ScCuSi (Cmcm, #63) was studied in DFT-r2SCAN, where its net spin moment equals 0.00 Bohr magnetons per atom. Within DFT-r2SCAN, Sr3CrRuO7 (I4mm, #107) is found to have a formation energy from the elements of -2.50 eV per atom. Within DFT-r2SCAN, Li2VBr2Cl2 (Cmmm, #65) is found to have a G-modulus of 15 GPa and a Young's modulus of 37 GPa. Within r²SCAN+rVV10, NaOH·2H2O (Amm2) is found to have a static dielectric constant of 9.3. Within DFT-HSE06, SrMg(CO3)2 (R32, #155) is found to have a calculated smallest valence-to-conduction band separation at the same k-point of 6.96 eV and a density of 3.30 g/cm³. YGaN2 (P-4m2) (+1.5% biaxial strain in the (110) plane) was studied in DFT-PBEsol, where its out-of-plane strain ε⊥ for the (110) orientation equals -2.262 %. NaIr2Si2 (I4/mmm, #139) was studied in DFT-PBEsol, where its ωln equals 16.6 meV, its intrinsic London penetration depth equals 57 nm, its superconducting coherence length in the clean limit equals 898 nm and its λ × mean-squared phonon energy equals 313 meV². In the lab, Ir2P (Fm-3m) shows a volume of 14.19 Å³/atom (diffraction). Within MACE-MPA-0 (machine-learned potential), Ir2P (Fm-3m) is found to have a mean atomic volume of 14.2 Å³/atom. LiNiH3 (Pm-3m, #221) was studied in DFT-r2SCAN, where its energy relative to competing phases equals -21 meV per atom and its electronic density of states at the Fermi level N(EF) equals 0.14 per eV per atom. Within r²SCAN+rVV10, Zn12As2S15 (Cm, #8) is found to have a density of 3.97 g/cm³, an energy relative to competing phases of 41 meV per atom and an E_coh of 3.29 eV per atom. Within PET-OMAD-S+D3(BJ) (machine-learned potential), CuAgAl2S2Se2 (P1, #1) is found to have a mean atomic volume of 20.2 Å³/atom. KCuNiSe2 (I-4m2, #119) was studied in DFT-r2SCAN, where its net spin moment equals 0.00 Bohr magnetons per atom. AuCu3-type YIn3 (Pm-3m) (-0.5% biaxial strain in the (001) plane) was studied in PBE+SOC, where its density of electronic states g(E) within roughly 0.2 eV on either side of the Fermi level equals 0.450 states/eV per atom and its Fermi-surface average of vF equals 6.938 10⁵ m/s. Within r²SCAN+rVV10, VO(PO4) (C2/m, #12) is found to have a net spin moment of 0.00 Bohr magnetons per atom. As measured, RuAl (Pm-3m) at ambient pressure has a volume of 13.39 Å³/atom (diffraction). B2 RuAl (Pm-3m) (at 5 GPa) was studied in RPBE, where its mean atomic volume equals 13.5 Å³/atom. Within DFT-HSE06, Rb3AuSi4 (Pmmn, #59) is found to have a calculated band gap of 1.28 eV. NaNiBO3 (C2/c, #15) was studied in a test of r²SCAN+U's magnetic order (no splitting calculated), where its HSE06-calculated average altermagnetic (AM) splitting of opposite-spin bands equals 0.000 eV. Tl3MoO4(HTeO3)·2H2O (P-1) was studied in DFT-HSE06, where its calculated band gap equals 3.45 eV. Within DFT-HSE06, TlLuWO6 (Pc) is found to have a mean atomic volume of 13.0 Å³/atom. elpasolite Cs2NaLuF6 was studied in DFT-r2SCAN, where its net spin moment equals 0.00 Bohr magnetons per atom. Within DFT-r2SCAN, KNiPo2 (R-3m, #166) is found to have a mean atomic volume of 30.3 Å³/atom. Within DFT-PBE, the (001) surface of C49 HfSi2 (Cmcm) (5.5 Å film) (remark: doubtful: it includes the strain energy of another functional's geometry) is found to have a surface energy γ of 1.65 J m-2. Within DFT-PBEsol, ScCdGe (P63mc, #186) is found to have a frequency of the lowest Γ-point optical mode (negative values denote imaginary frequencies) of 15.16 cm⁻¹. Cu2BrCl (P-4m2) was studied in r²SCAN+rVV10, where its bulk modulus equals 57 GPa. LiNiO2 (P21/c, #14) (double counting: following, kelvin: 600) was studied in PBEsol+DMFT at 600 K, paramagnetic, where its largest long-lived local moment of the paramagnet along a single axis from dynamical mean-field theory equals 1.0 μ_B and its maximum root-mean-square z component of the instantaneous local moment in DMFT equals 1.36 μ_B. MnCrSe2 (P-3m1, #164) was studied in DFT-PBE, where its formation energy from the elements equals -0.35 eV per atom. Zn2AlAsO6 (R3) was studied in DFT-r2SCAN, where its formation energy from the elements equals -1.97 eV per atom. Na4SSe (Amm2) (on the lattice of Ag4SSe) was studied in PW91, where its calculated band gap equals 1.77 eV. Experiment gives Mg2GeO4 (spinel, Fd-3m) an optical gap of 5.1 eV (film, spectroscopic ellipsometry). alpha-Mg2GeO4 was studied in r²SCAN+rVV10, where its calculated band gap equals 4.33 eV. YLi2B2C (I4/mmm, #139) was studied in PET-OMat-S (machine-learned potential) (remark: without LO-TO splitting), where its ω_max(Γ) equals 1373 cm⁻¹. Experimentally, SrTiO3 (Pm-3m) has a density of 5110 kg/m³ (298 K). Within DFT-r2SCAN, SrTiO3 (Ima2, #46) is found to have a density of 5.10 g/cm³, an energy relative to competing phases of -47 meV per atom and an E_coh of 6.45 eV per atom. In the lab, Rb2SiF6 (Fm-3m) shows a density of 3.332 g/cm³ (293 K). Within r²SCAN+rVV10, Rb2SiF6 (Fm-3m, #225) is found to have a density of 3.64 g/cm³, an energy relative to competing phases of -83 meV per atom and an E_coh of 4.77 eV per atom.